Computed values

compound, space group, case, method, volume [Å³ per atom], measured
Cd2Hg2Se3S, C2, -, Stillinger-Weber (force field), 27.1, -
Rb2Mg2TeO6, C2/m, -, DFT (r2SCAN), 14.8, -
Pb5HgS6, C2/m, +1.6% isotropic strain within the (001) plane, hybrid DFT (HSE06), 26.1, -
Mg2Ga2S5, P-3m1, -, rVV10, 20.6, -
HfMnGe, P-62m, -, DFT (r2SCAN), 16.6, -
Ca2V3O8, C2/m, -, SevenNet-l3i5 (machine-learned potential), 12.5, -
ZrP2O6F2, P-3m1, -, HSE06+D3, 13.7, -
Sc6Mg2CS, Fm-3m, -, DFT (r2SCAN), 21.4, -
Zr2GaGe3, Amm2, -, DFT (r2SCAN), 18.1, -
Zr3TiAu4, P4mm, -, DFT (r2SCAN), 19.2, -
Ti4PdPtNi2Si4, Pm, -, MACE-MPA-0 (machine-learned potential), 15.8, -
C4H12Cl4FeN, Pma2, -, r²SCAN+rVV10, 12.4, "volume = 13.50 Å³/atom (295 K, diffraction)"